DFT results

According to LAK, V2ZrN (Cmmm) has a density of electronic states g(E) within roughly 0.2 eV on either side of the Fermi level of 0.913 states/eV per atom and a mean carrier speed at the Fermi energy of 2.171 10⁵ m/s.
At the r2SCAN+rVV10 and r2SCAN level, In3AsSe3 (Cm) shows an isotropic average of the electronic dielectric tensor of 7.97.
At the PBE0 level, CaHfBr6 (R-3) shows a calculated band gap Eg of 5.0 eV.
According to LDA (VWN), Bi2SrS6 (P-31m, no. 162) has a density of electronic states g(E) within roughly 0.2 eV on either side of the Fermi level of 0.415 states/eV per atom.
At the DFT (r2SCAN) level, Ag3CuSe2 (Ibam) shows a volume of 20 Å^3/atom.
At the hybrid DFT (HSE06) level, PtHgTeO6 (P-31c, no. 163) shows a calculated band gap Eg of 2.2 eV.
According to DFT (r2SCAN), VZn2BiO6 (P-1, no. 2) has a valence-band Fröhlich constant of 4.82, a stabilisation energy of the hole polaron of 259 meV, a m_pol (holes) of 13 m0 and an effective longitudinal optical phonon frequency of 50 meV.
According to DFT (r2SCAN), Ru5Sc2GeB2 (P4/mbm, no. 127) has a first-neighbor distance r(Ru–B) of 2.19 Å, a first-neighbor distance r(Ru–Ge) of 2.57 Å and a first-neighbor distance r(Sc–B) of 2.65 Å.
At the DFT (r2SCAN) level, the 193Ir Mössbauer spectrum of Ca2MgIr3Ga4 (P-4m2) shows a mean isomer shift δ with respect to metallic iridium of 0.94 mm/s.
At the DFT (r2SCAN) level, NpHoK2O6 (Fm-3m, no. 225) shows an energy separation between the two lowest conduction bands of 0.80 eV, a mh of 2.5 m0, a hole DOS mass mdh of 24 m0, a Nv at 300 K of 2.9e+21 cm^-3 and an E(VB) − E(VB−1) of 0.00 eV.
At the HISS+SOC level, cubic ZrBaO3 (Pm-3m, no. 221) (shear strain of +1.5% between the [110] and [001] directions) shows a calculated band gap Eg of 5.4 eV. When unstrained ZrBaO3 (Pm-3m) is measured, the band gap is 4.93 eV (powder, diffuse reflectance).
According to DFT (r2SCAN), Au3Nb2 (I4/mmm, no. 139) (remark: metallic, and in good metals electrons carry most of the heat) has a Pugh's ratio B/G of 3.13, a longitudinal wave velocity of 4.15 km/s, a shear-wave speed cs of 1.97 km/s, a Debye-averaged speed of sound of 2.21 km/s, a θD of 254 K and a κL,min of 0.67 W/m-K.
According to DFT (r2SCAN), RhWTa6 (I4/mmm, no. 139) has an interband part of Im ε(ω) at a photon energy of 0.5 eV of 78, an interband part of Im ε(ω) at a photon energy of 0.75 eV of 50, an interband part of Im ε(ω) at a photon energy of 1 eV of 47, an interband part of Im ε(ω) at a photon energy of 1.25 eV of 45, an interband part of Im ε(ω) at a photon energy of 1.5 eV of 35 and an interband part of Im ε(ω) at a photon energy of 2 eV of 25.
At the DFT (r2SCAN) level, V2SrO6 (Pnma, no. 62) shows a low-frequency dielectric constant of 16.
At the r2SCAN+rVV10 with HSE06 band edges level, a nitrogen-on-tellurium substitution in SnCdCu2TeSe3 (Cm, no. 8) (in the growth environment that most promotes this defect) shows a midgap formation energy of 2.90 eV.
According to HSEsol, Nb3Te (Pm-3n) has a density of electronic states g(E) within roughly 0.4 eV on either side of the Fermi level of 0.397 states/eV per atom.
At the DFT (r2SCAN) level, Cs2ZrI6O18 (R-3, no. 148) shows a Pugh's ratio B/G of 1.24, a longitudinal wave velocity of 3.22 km/s, a shear-wave speed cs of 2.00 km/s, a Debye-averaged speed of sound of 2.21 km/s, a θD of 252 K and a κL,min of 0.59 W/m-K.
At the r2SCAN+rVV10 level, a (1 1 -2) slab of TiMgAc2S6 (P21/c, no. 14) shows an E_surf of 0.8 J m-2.
At the hybrid DFT (HSE06) level, BaTa3Se6 (P63/mcm) shows a calculated band gap Eg of 0.0 eV.
According to r2SCAN+rVV10, TiCu2F8 (C2/m, no. 12) (remark: has imaginary modes; without LO-TO splitting) has a top zone-centre optical mode of 647 cm⁻¹.
At the hybrid DFT (HSE06) level, a chlorine-on-sulfur substitution complexed with a hydrogen interstitial in molybdenite (MoS2) (P63/mmc, no. 194) shows a binding energy (isolated defects minus complex) for p-type limit, EF = Ev of -0.18 eV, a binding energy (isolated defects minus complex) for EF = Ev + Eg/2 of 0.14 eV, a binding energy (isolated defects minus complex) for n-type limit, EF = Ec of 0.55 eV and a binding energy (isolated defects minus complex) for neutral defects of 0.54 eV.
According to r2SCAN+rVV10, CrCuNaTe3 (P21/m, no. 11) has an E_form of -0.5 eV atom⁻¹.
According to LAK, Ta4BaS6 (P4/mmm, no. 123) (remark: doubtful: it includes the strain energy of another functional's geometry) has an E_form of -1.2 eV atom⁻¹.
At the AFQMC level, NaLiZnTe2 (P3m1) shows a cohesive energy Ec of 2.652 eV atom⁻¹.